Experimental results

Q: What conventional cell volume has been measured for Sr3V2O7 (I4/mmm, Z = 2, single crystal, single-crystal diffraction)?
A: 298.6 Å³.

Task: give the experimental result for C13H10BrN5O8 (P1, 37 atoms per cell, 173 K, diffraction).
Answer: conventional cell volume 411.9 Å³

Task: give the experimental result for Zr2Ir (C16, I4/mcm, Z = 4).
Answer: conventional cell volume 238.2 Å³

Q: What conventional cell volume has been measured for Ba3V2S4O3 (P63, 24 atoms per cell, 293 K, diffraction)?
A: 530.8 Å³.

Task: give the experimental result for Sr2Li3TaN4 (Pnnm, Z = 4, single crystal, 298 K, single-crystal X-ray diffraction).
Answer: conventional cell volume 548.3 Å³

Q: What conventional cell volume has been measured for KAlSi2O6 (leucite (tetragonal), I41/a, Z = 16, 298 K)?
A: 2348 Å³.

Q: What conventional cell volume has been measured for Dy2Tl (P63/mmc, 6 atoms per cell)?
A: 161.9 Å³.

Q: What conventional cell volume has been measured for UPt3 (hexagonal, P63/mmc, 8 atoms per cell)?
A: 141 Å³.

Task: give the experimental result for LiCuO (I4/mmm, 24 atoms per cell, diffraction).
Answer: conventional cell volume 276.1 Å³

Task: give the experimental result for NiCl2 (R-3m, hexagonal axes, 9 atoms per cell).
Answer: conventional cell volume 182.4 Å³

Task: give the experimental result for PH18C6SI2N3 (Cmc21, Z = 4, 203 K, diffraction).
Answer: conventional cell volume 1405 Å³

Q: What conventional cell volume has been measured for C6H5O3N (P21, Z = 2, 200 K, diffraction)?
A: 288.6 Å³.

Task: give the experimental result for Na2H4Pt (I4/mmm, Z = 2, diffraction).
Answer: conventional cell volume 188.9 Å³

Task: give the experimental result for H4CN2O (P-421m, 16 atoms per cell, 148 K, diffraction).
Answer: conventional cell volume 146.6 Å³

Q: What conventional cell volume has been measured for NbC (Fm-3m, 8 atoms per cell, powder, X-ray Rietveld refinement)?
A: 89.17 Å³.

Q: What conventional cell volume has been measured for TiC (Fm-3m, Z = 4)?
A: 81.01 Å³.